Simulation summary

When TbTaO4 (space group C2/c) is calculated with r2SCAN, the highest lattice vibrational frequency is 838 cm⁻¹, the highest LO phonon frequency at Γ is 834 cm⁻¹, the mean phonon frequency is 361 cm⁻¹, the Debye temperature θ$_{D}$ from the average phonon frequency is 692 K, the maximum phonon gap width Δω$_{max}$ is 0 cm⁻¹ and the zero-point energy is 67.1 meV/atom.

We ran PBEsol+U on Sr$_{2}$CuO$_{3}$ (space group Immm, No. 71) and found that its static dielectric constant is 15.

When a (1 0 0)-oriented Pt$_{2}$Ni$_{5}$ surface (space group C2/m, No. 12) (11.9 Å thick) is calculated with PBEsol, the work function is 5.1 eV.

When Li$_{2}$AcRhH$_{8}$ (space group P$\bar{3}$m1, No. 164) is calculated with r2SCAN, the K/G is 1.40, the compressional wave velocity is 4.54 km s⁻¹, the S-wave velocity V$_{S}$ is 2.75 km s⁻¹, the Debye-averaged speed of sound is 3.04 km s⁻¹, the Debye temperature θ$_{D}$ is 421 K and the amorphous limit of the lattice thermal conductivity is 1.2 W/(m K).

We ran r2SCAN on TaPtCu (space group P$\bar{6}$m2, No. 187) and found that its density of states at the Fermi energy is 0.55 per eV per atom.

We ran HSE06 on the O 1s XPS peak of cubic BaZrO$_{3}$ and found that its core-electron binding energy (CEBE) measured from the VB top is 526.16 eV.

We ran r2SCAN on hexagonal Mn$_{3}$Ge (space group P6$_{3}$/mmc, No. 194) and found that its bulk elastic modulus is 70 GPa. When Mn3Ge (P63/mmc) is measured, the bulk modulus is 65.9 GPa (hexagonal kagome, antiferromagnetic, single crystal, 300 K, resonant ultrasound spectroscopy).

When Sr2GaBi4 (space group I4/mmm) is calculated with r2SCAN+rVV10, the V$_{zz}$ at the Sr nucleus is 2.09 ×10²¹ V/m², the EFG asymmetry parameter η at the Sr site is 0.58, the modulus of the strontium nuclear quadrupole coupling e²Qq/h is 15.4 MHz, the highest Sr NQR frequency is 2.49 MHz, the V$_{zz}$ at the Ga nucleus is 3.55 ×10²¹ V/m² and the EFG asymmetry parameter η at the Ga site is 0.00.

We ran r2SCAN+D3(BJ) on CaLaAsS (space group R3m) (remark: doubtful) and found that its orientationally averaged electronic relative permittivity ε$_{r}$,∞ is 8.090 and its long-wavelength refractive index n$_{∞}$ averaged over polarisation directions is 2.844.

We ran r2SCAN on La$_{4}$RuSb (space group P2$_{1}$/m, No. 11) and found that its enthalpy of formation is -0.6 eV/atom.

When BeTe (space group P63mc) is calculated with r2SCAN, the rigidity modulus is 43 GPa and the E is 103 GPa.

We ran HSE06 on Li$_{4}$Zn$_{3}$S$_{5}$ (space group R3m, No. 160) and found that its theoretical E$_{gap}$ is 3.4 eV.

When Cr3Zn3O8 (space group R-3m) (spins parallel) is calculated with HSE06, the highest spin magnetic moment among all atomic sites is 2.680 μ_B.

When Sr$_{4}$MnTi$_{3}$O$_{12}$ (space group Im$\bar{3}$m, No. 229) is calculated with r2SCAN+SOC, the MCA constant is 0.0031 MJ/m³ and the magnetocrystalline anisotropy (MCA) is 0.0046 meV per magnetic atom.

We ran r2SCAN+U on RaSrCrAmO6 (space group C2/c) and found that its enthalpy of formation is -2.8 eV/atom.

We ran optB86b-vdW+SOC on Hf at the Ga position in FeCo$_{2}$Ga (space group Fm$\bar{3}$m, No. 225) (doped with 12.5% hafnium) and found that its mean density of states in a window of roughly ±0.4 eV centred on E$_{F}$ is 0.630 states/eV per atom, its net magnetic moment of the simulation cell (spin only) is 40.29 μ_B, its highest spin magnetic moment among all atomic sites is 2.778 μ_B and its largest orbital moment magnitude on any atom is 0.058 μ_B.

When DyGaO$_{3}$ (space group Pnma, No. 62) is calculated with DD-r2SCANH (remark: 4f levels left out), the theoretical E$_{gap}$ is 6.9 eV.

We ran r2SCAN+rVV10 with HSE06 band edges on the RbSmO$_{2}$(10$\bar{1}$4)/Ta$_{3}$N$_{5}$(001) interface (remark: 4f levels left out) and found that its valence band offset ΔE$_{v}$ (positive if lower in Ta$_{3}$N$_{5}$) is -1.77 eV and its conduction band offset ΔE$_{c}$ (positive if lower in Ta$_{3}$N$_{5}$) is 0.876 eV.

We ran r2SCAN with HSE06 band edges on Ni at the Mg position in Mg$_{2}$ZnSeS$_{2}$ (space group Cmc2$_{1}$, No. 36) and found that its (+1/0) level relative to the valence band maximum is 0.66 eV, its (+1/0) level's depth below the conduction band minimum is 3.16 eV, its (0/-1) level relative to the valence band maximum is 2.72 eV and its (0/-1) level's depth below the conduction band minimum is 1.09 eV.

When La$_{3}$RhS$_{2}$ (space group I4/mmm, No. 139) is calculated with HSEsol+SOC, the theoretical E$_{gap}$ is 0.0 eV.

When a N–Cu defect pair (N$_{O}$–Cu$_{i}$) in α-Al$_{2}$O$_{3}$ is calculated with r2SCAN, the (+3/+2) level relative to the valence band maximum is 0.10 eV, the (+2/+1) level relative to the valence band maximum is 1.14 eV and the (+1/0) level relative to the valence band maximum is 3.14 eV.

We ran r2SCAN on AsSe$_{2}$ (space group C2/m, No. 12) and found that its high-frequency dielectric constant ε$_{∞}$ (r2SCAN) is 9.61.

When a (0 1 0)-oriented LaTaN$_{2}$O surface (space group Pbcm, No. 57) (11.2 Å thick) is calculated with TM (remark: doubtful: it includes the strain energy of another functional's geometry), the specific surface energy is 1.5 J/m2.

When Co$_{3}$V(PO$_{4}$)$_{4}$ (space group Pm, No. 6) is calculated with r2SCAN+U shifted to the HSE06 gap, the zero-frequency electronic refractive index is 2.07, the electronic dielectric constant is 4.29, the refractive index at 589 nm is 2.24, the birefringence Δn at long wavelengths is 0.299, the birefringence (λ = 589 nm) is 0.178 and the direct absorption onset at α = 1 μm⁻¹ is 1.63 eV.